{"formula": "MgPdGa₄", "sg": "Cmcm, No. 63", "xc": "r2SCAN", "L* (CIELAB colour)": 89, "a* value": -1, "yellowness (b*)": -1, "CIE 1976 a,b chroma": 1}
{"formula": "Rb3Y3HfS8", "sg": "R-3m", "xc": "r²SCAN+rVV10", "atomisation energy per atom including spin-orbit effects [eV per atom]": 5.19}
{"formula": "SnI₂Br₂(31-2) slab", "sg": "C2/c, No. 15", "xc": "r²SCAN+rVV10", "surface energy γ [J/m²]": 0.12}
{"formula": "Sc₄Nb₂Ga₃N₃", "sg": "C2/c, No. 15", "xc": "r2SCAN", "electron occupation of the 3d subshell per scandium atom": 1.7, "occupied Sc 3d band center relative to the Fermi level [eV]": -2.66, "electron occupation of the 4d subshell per niobium atom": 3.8, "occupied Nb 4d band center relative to the Fermi level [eV]": -2.84, "electron occupation of the 4s subshell per gallium atom": 1.2, "occupied Ga 4s band center relative to the Fermi level [eV]": -6.13}
{"formula": "AgTe₂Se", "sg": "I4/mmm, No. 139", "xc": "r²SCAN+rVV10", "volume-specific absorption cross-section σ_abs/V of a small sphere in H₂O (400–700 nm) [μm²/μm³]": 42, "volume-specific absorption cross-section σ_abs/V of a small sphere in H₂O (700–1350 nm) [μm²/μm³]": 1.2}
{"formula": "Er4Os7Ge6", "sg": "Im-3m", "xc": "r2SCAN", "modulus of elasticity in shear [GPa]": 96, "E [GPa]": 247}
{"formula": "Ba₂IrO₄", "sg": "P4/mmm, No. 123", "xc": "r2SCAN", "remark": "not the ground state", "computed largest eigenvalue gap in the neighborhood of the Fermi level [eV]": 0.452, "computed E_LUMO − E_HOMO [eV]": 0.452, "lab value": "Ba2IrO4 (I4/mmm): band gap = 0.11 eV (film, 295 K, optical absorption edge)"}
{"formula": "Ca₂PtIn₈", "sg": "P4/mmm, No. 123", "xc": "r2SCAN", "orbital-resolved DOS at EF for Ca 3d (eV⁻¹ per Ca atom)": 0.34, "orbital-resolved DOS at EF for Pt 5d (eV⁻¹ per Pt atom)": 0.18, "orbital-resolved DOS at EF for In 5s (eV⁻¹ per In atom)": 0.082, "orbital-resolved DOS at EF for In 5p (eV⁻¹ per In atom)": 0.28}
{"formula": "Ca₂IrCuGa", "sg": "Imm2, No. 44", "xc": "r2SCAN", "ρ × λ (worst axis) [×10⁻¹⁶ Ω m²]": 28.7}
{"formula": "Tl8PaSe6", "sg": "R-3", "xc": "r²SCAN+rVV10", "magnitude of the Pa spin magnetic moment with spin-orbit coupling [μB]": 0.87, "net μ_spin (SOC) [μB per formula unit]": 0.94}
{"formula": "AgScPuS₄", "sg": "Imma, No. 74", "xc": "r²SCAN shifted to the HSE06 gap", "na(589 nm)": 2.96, "index of refraction along b at a wavelength of 589 nm": 3.71, "index of refraction along c at a wavelength of 589 nm": 3.23}
{"formula": "CoTe2", "sg": "P-3m1", "case": "(0001) surface, ending in Te over Co", "xc": "r²SCAN+rVV10", "workfunction [eV]": 5.11}
{"formula": "TeSO₄", "sg": "Ima2, No. 46", "case": "p-type transport", "xc": "r²SCAN + spin-orbit coupling", "S at carrier concentration 1e+18 cm⁻³ and T = 900 K [uV/K]": 804, "S at carrier concentration 1e+19 cm⁻³ and T = 900 K [uV/K]": 606, "S at carrier concentration 1e+20 cm⁻³ and T = 900 K [uV/K]": 407, "S at carrier concentration 1e+21 cm⁻³ and T = 900 K [uV/K]": 206}
{"formula": "BaAg₄S₃", "sg": "Cmcm, No. 63", "xc": "r2SCAN", "remark": "has imaginary modes", "min. phonon freq. (imag. as negative) [cm⁻¹]": -31, "largest phonon frequency in the Brillouin zone [cm⁻¹]": 295, "highest zone-center longitudinal optical phonon frequency [cm⁻¹]": 280}
{"formula": "Sc₅Cu₄Ag", "sg": "P4/mmm, No. 123", "xc": "r2SCAN", "average volume of scandium atoms by Bader partitioning [Å3]": 11.7, "average volume of copper atoms by Bader partitioning [Å3]": 22.6, "average volume of silver atoms by Bader partitioning [Å3]": 26.4}
{"formula": "ScP₂O₇", "sg": "P2₁, No. 4", "xc": "r2SCAN", "elastic constant C11 [GPa]": 112, "elastic constant C12 [GPa]": 55.0, "elastic constant C13 [GPa]": 43.4, "elastic constant C22 [GPa]": 87.8, "elastic constant C23 [GPa]": 52.0, "elastic constant C33 [GPa]": 64.8}
{"formula": "La4Ir", "sg": "I41/amd", "xc": "PBEsol", "modulus of elasticity in shear [GPa]": 16, "E [GPa]": 43}
{"formula": "α-BaAlF₅", "case": "V_Ba× center, in the barium-rich limit", "xc": "r2SCAN", "defect formation enthalpy ΔHf [eV]": 15.31}
{"formula": "Tl₃CrS₃", "sg": "P2₁/m, No. 11", "xc": "r²SCAN+rVV10", "magnetic ordering temperature in the mean-field approximation [K]": 212, "Curie–Weiss temperature [K]": 212, "energy span of the magnon dispersion [meV]": 58, "lab value": "Tl3CrS3 (phase not stated): Curie-Weiss temperature = 55.3 K (powder, magnetic susceptibility)"}
{"formula": "DyIr6B4", "sg": "P6/mmm", "xc": "r2SCAN", "bulk modulus K [GPa]": 254}
{"formula": "NbSiSb", "sg": "P4/nmm", "case": "(101) surface, ending in Sb over Si", "xc": "r2SCAN", "tensile surface stress τ averaged over in-plane directions [N/m]": 1.8}
{"formula": "KPaTeO₆", "sg": "P-31c, No. 163", "xc": "r2SCAN", "closest Te–O contact distance [Å]": 1.93, "closest Pa–O contact distance [Å]": 2.20, "closest K–O contact distance [Å]": 2.77}
{"formula": "CsNa₈B₂₁O₃₆", "sg": "I-4, No. 82", "case": "Mg_Na center, Wyckoff site 8g, x = 0.1, y = 0.39, z = 0.95, growth conditions minimizing the defect's E_form", "xc": "r²SCAN with HSE06 band edges", "remark": "further charges may be stable", "charge-state +1 formation energy (EF at the VB maximum) [eV]": -3.08, "charge-state 0 formation energy (EF at the VB maximum) [eV]": 2.00, "charge-state -1 formation energy (EF at the VB maximum) [eV]": 9.05}
{"formula": "CrMn4Rh10Ga5", "sg": "R-3m", "xc": "r2SCAN", "electric field gradient Vzz at Cr [×10²¹ V/m²]": -0.51, "asymmetry parameter of the electric field gradient at Cr": 0.00, "unsigned quadrupole coupling constant (QCC) of Cr [MHz]": 1.86, "highest Cr NQR frequency [MHz]": 0.929}